{"formula": "Cu1 Na1 Se2 Te1 Ti1", "sg": "#11", "xc": "DFT (r2SCAN)", "dNN(Cu–Se) [Å]": 2.39, "dNN(Ti–Se) [Å]": 2.58, "dNN(Cu–Te) [Å]": 2.59, "dNN(Na–Se) [Å]": 2.98}
{"formula": "Ca17 Sr2", "sg": "#166", "xc": "DFT (r2SCAN)", "magnetization M [μB/atom]": 0.0}
{"formula": "Ag1 Cs1 N2 O6", "sg": "#12", "xc": "DFT (r2SCAN)", "vib. free energy (50 K) [meV per atom]": 87, "vib. free energy (100 K) [meV per atom]": 82, "vib. free energy (200 K) [meV per atom]": 64, "vib. free energy (298 K) [meV per atom]": 38, "vib. free energy (600 K) [meV per atom]": -73, "vib. free energy (1000 K) [meV per atom]": -270}
{"formula": "8H-SiC", "sg": "P63mc", "xc": "hybrid DFT (HSE06)", "calculated widest gap in the density of states around EF [eV]": 2.683, "calculated electronic gap between occupied and empty levels [eV]": 2.683, "measured": "band gap 2.8 eV (8-layer polytype, optical)"}